DFT results

Formula; Symmetry; Theory; Remark; Result; measured
MnIr5(111); P2/m, No. 10; r2SCAN+rVV10; -; WF 5.37 eV; -
η-TiNi3; -; HSE; -; "elastic stiffness c33 389 GPa; elastic stiffness c44 91.8 GPa; elastic stiffness c66 115 GPa"; -
Nb3In/SiGe (110) contact; -; r²SCAN; -; specific interface energy γi 0.36 J/m²; -
amorphous Zn76In24 oxide; -; r2SCAN+rVV10; "a learned potential made the glass; this method failed its lab check; its conductivities tend to be low"; "Allen-Feldman thermal conductivity at 100 K 0.481 W/(m K); Allen-Feldman thermal conductivity at 150 K 0.612 W/(m K); Allen-Feldman thermal conductivity at 200 K 0.698 W/(m K); Allen-Feldman thermal conductivity at 250 K 0.756 W/(m K); Allen-Feldman thermal conductivity at 400 K 0.842 W/(m K); Allen-Feldman thermal conductivity at 500 K 0.867 W/(m K)"; -
CaC2; R-3m; HSE; -; theoretical Eg 4.07 eV; -
MgMnVO4; C222_1, No. 20; r2SCAN+U; -; "energy above the hull (EAH) 0.0 meV per atom; density 4.23 g/cm3"; -
rhombohedral Bi; -; HSE06+D3, on the crystal relaxed again in that; relaxed again to a volume 8% smaller than its ground state's; "elastic stiffness c33 53.7 GPa; elastic stiffness c44 30.6 GPa; elastic stiffness c66 35.5 GPa"; C33 = 37.9 GPa (α-As type), C44 = 11.51 GPa (290 K, ultrasonic pulse echo overlap), C66 = 19.4 GPa (at 290 K, by ultrasonic pulse echo overlap, on a single crystal)
CuCrS2; P3m1; r²SCAN; -; net magnetization 0.00 μ_B/atom; -